DFT results

Calculations on TlSbSe₂ (space group #11) with r²SCAN+rVV10 yield an electrons per atom (filled shells, Se 4p) of 4.5 and a band centre from the valence band top (filled shells, Se 4p) of -2.49 eV.
With PET-OMat-S (machine-learned potential), we obtain for Ta₃Nb₄Mo (space group #229) a bulk modulus of 185 GPa.
Experimentally, LiCuO (I4/mmm) has a formation enthalpy of -391.9 kJ/mol (powder, 298 K, oxide melt drop solution calorimetry). Calculations on LiCuO (space group #139) with r²SCAN yield a formation energy of -1.29 eV per atom.
Calculations on the point defect Se_Te in Ge₃TeSe₂ (space group #156) (growth conditions giving the lowest defect formation energy) with r²SCAN+rVV10 with HSE06 band edges (remark: Its formation energy is below zero at every Fermi level, so either the crystal takes up this defect in bulk, or a competing phase that would limit it isn't listed) yield a formation energy with Fermi level in mid gap of -0.12 eV.
With r²SCAN, we obtain for Fr₂AgCmF₆ (space group #225) an energy above hull of 26 meV/atom, a density of 7.21 g/cm³, a net moment of 7 μB per formula unit and a formation energy with spin-orbit coupling of -3.045 eV/atom.
Calculations on PtAuNiGa (space group #123) (superlattice with a 2 + 2 repeat) with PBEsol yield a shear modulus (Hill average) of 47.62 GPa, a Young's modulus (Hill average) of 132.1 GPa, a Poisson's ratio (Hill average) of 0.387, a longitudinal speed of sound in a polycrystal of 4.109 km/s, a transverse speed of sound in a polycrystal of 1.763 km/s and an elastic Debye temperature of 245.5 K.
Calculations on Ir₄SbAs₃Se₄ (space group #146) with N12 yield a hole mass (harmonic mean over directions) of 0.421 m_e, a highest zone-centre vibration of the computed cell of 264.0 cm⁻¹ and an energy of mixing from IrSbSe and IrAsSe in the P213 structure of 21.44 meV/atom.
With r²SCAN+rVV10 with HSE06 band edges, we obtain for the point defect Va_Ca in SrCa₂P₂ (space group #164) (growth conditions giving the lowest defect formation energy) a formation energy with Fermi level in mid gap of 1.90 eV.